Computed values

r²SCAN run on tetragonal Cs2SnCl2At2 (space group I4/mmm), (100) facet, t_film = 13.9 Å finished: calculated Eg = 2.00 eV
r²SCAN+rVV10 run on triclinic C22H14F2 (space group P-1) finished: calculated Eg = 3.11 eV
GW (G₀W₀@PBE) run on trigonal ZrMoSe3Te (space group P3m1) finished: calculated Eg = 0.00 eV
r²SCAN run on monoclinic RbH2AsO3Se (space group Cm) finished: calculated Eg = 3.36 eV
GGA-PBEsol run on trigonal MgCd2ZnS4 (space group P3m1) finished: calculated Eg = 1.46 eV
r²SCAN run on tetragonal praseodymium orthovanadate (space group I4_1/amd) (remark: 4f levels left out) finished: calculated Eg = 3.39 eV; vs experiment: band gap = 3.06 eV (optical absorption)
HSE run on Cs3Hg2NiF9 (space group P-3m1) finished: calculated Eg = 3.06 eV
HSE run on monoclinic NdTm3S6 (space group P2_1/m) (remark: 4f levels left out) finished: calculated Eg = 1.79 eV